DFT results

BeGeAs2 (space group I-42d) / HSE06+D3 / heat of formation -0.22 eV atom⁻¹
FrBaSb (space group Pnma) / r²SCAN+rVV10 / heat of formation -0.99 eV atom⁻¹
Y6AlSi2 (space group Immm) / r2SCAN / heat of formation -0.57 eV atom⁻¹
CuV2S4 (space group Fd-3m) / SCAN / heat of formation -0.99 eV atom⁻¹
GaTh4Se3 (space group Pm-3m) / r²SCAN+rVV10 / heat of formation -1.49 eV atom⁻¹
Ba3PbSn4O12 (space group P4mm) / LDA / heat of formation -2.33 eV atom⁻¹
BaSb2 (space group P2_1/m) / r²SCAN+rVV10 / heat of formation -0.90 eV atom⁻¹
KSbBr4 (space group C2/m) / r²SCAN+D3(BJ) / heat of formation -1.27 eV atom⁻¹
Na2AgBi (space group Cmcm) / HSE06 / heat of formation -0.36 eV atom⁻¹
Y3Ni3Cd2N2 (space group R-3m) / MS-B86bl (remark: doubtful: it includes the strain energy of another functional's geometry) / heat of formation -0.30 eV atom⁻¹
NbZr2C2 (space group Immm) / r²SCAN+rVV10 (remark: doubtful: it includes the strain energy of another functional's geometry) / heat of formation -0.79 eV atom⁻¹
Sc4Sb2Se9 (space group Cm) / rev-vdW-DF2 / heat of formation -1.22 eV atom⁻¹
Rb2TbErSe4 (space group P2/m) / r²SCAN+rVV10 / heat of formation -2.04 eV atom⁻¹
Cs2K2Ge4Ta2O15 (space group C2) / r2SCAN / heat of formation -2.27 eV atom⁻¹
Cr2MoRh6Pt3 (space group C2/m) / r2SCAN / heat of formation -0.25 eV atom⁻¹
MnCu2 (space group Pbcm) / r2SCAN / heat of formation -0.03 eV atom⁻¹
V6AlGa (space group Pm-3) / OFR2 (remark: doubtful: it includes the strain energy of another functional's geometry) / heat of formation -0.18 eV atom⁻¹
B2 RuAl / vdW-DF3-opt2 / heat of formation -0.63 eV atom⁻¹; vs lab value: formation enthalpy = -124 kJ/mol (by direct synthesis calorimetry)
HfNbMo6 (space group Amm2) / r2SCAN / heat of formation -0.05 eV atom⁻¹
SrPdGa (space group Pbcm) / r2SCAN / heat of formation -0.67 eV atom⁻¹
Mg2Cd5S5Se2 (space group Cm) / r2SCAN / heat of formation -1.02 eV atom⁻¹
KHg2Cl5 (space group Cmcm) / r²SCAN+rVV10 / heat of formation -1.13 eV atom⁻¹
CaZr2Ni2 (space group I4/mmm) / rev-vdW-DF2 / heat of formation -0.19 eV atom⁻¹
Ba4Ca4GaSn3 (space group P1) / r2SCAN / heat of formation -0.46 eV atom⁻¹